Calculated properties

Task: estimate the r2SCAN result for the scandium manganese gallium silicide Sc3MnGa3Si2 (space group No. 189).
Answer: magnetic moment 0.00 Bohr magnetons per atom

Q: What does r2SCAN give for the Ti-Sn compound Ti4Sn (space group No. 11) (remark: the magnetic order is undecided)?
A: The magnetic moment is 0.15 Bohr magnetons per atom.

Task: estimate the r2SCAN result for L12 UTl3.
Answer: magnetic moment 0.00 Bohr magnetons per atom

As measured, Ni0.75Pd0.25 (alloy, Fm-3m) has a saturation moment per atom of 0.59 μB.
Task: estimate the r2SCAN result for L12 Ni3Pd.
Answer: magnetic moment 0.68 Bohr magnetons per atom

Q: What does HSE06+D3 give for C4H12Br4CuN2 (space group No. 15) (P = 12 GPa)?
A: The magnetic moment is 0.04 Bohr magnetons per atom.

Q: What does vdW-DF2 give for the Fe-Rh-In compound FeRh2In (space group No. 123)?
A: The magnetic moment is 1.06 Bohr magnetons per atom.

Task: estimate the r2SCAN result for the gadolinium nickel boride GdNi12B6 (space group No. 36).
Answer: magnetic moment 0.00 Bohr magnetons per atom

Task: estimate the r2SCAN result for RbFeCoAs2 (space group I-4m2).
Answer: magnetic moment 0.00 Bohr magnetons per atom

Q: What does r2SCAN give for mäkinenite (NiSe)?
A: The magnetic moment is 0.00 Bohr magnetons per atom.

Task: estimate the PBEsol result for the Nd-Co-Cd compound NdCo2Cd (space group No. 51) (remark: 4f moments left out).
Answer: magnetic moment 0.58 Bohr magnetons per atom

Q: What does r2SCAN give for the V-Ni-Al compound V2NiAl (space group No. 123)?
A: The magnetic moment is 0.00 Bohr magnetons per atom.

Q: What does r2SCAN give for CaGeP2 (space group No. 122)?
A: The magnetic moment is 0.00 Bohr magnetons per atom.

Q: What does PBEsol give for the molybdenum ruthenium iridium oxide MoRuIrO6 (space group No. 156) (under biaxial strain of -3.6% in the (0001) plane, other dimensions fixed)?
A: The magnetic moment is 0.19 Bohr magnetons per atom.

As measured, NbCo2Sn (Fm-3m) has a saturation moment per atom of 0.13 μB (L2_1).
Task: estimate the LDA result for cubic NbCo2Sn.
Answer: magnetic moment 0.35 Bohr magnetons per atom

Task: estimate the r2SCAN+U result for NiGaBO4 (space group No. 63).
Answer: magnetic moment 0.00 Bohr magnetons per atom

Task: estimate the LDA result for the nickel tantalum fluoride NiTaF6 (space group No. 225).
Answer: magnetic moment 0.12 Bohr magnetons per atom